monoclinic strontium selenite (space group P2₁/m)
functional: DFT (r2SCAN)
V/N: 15 A^3/atom
lab value: volume 15.29 Å³/atom (295 K, diffraction)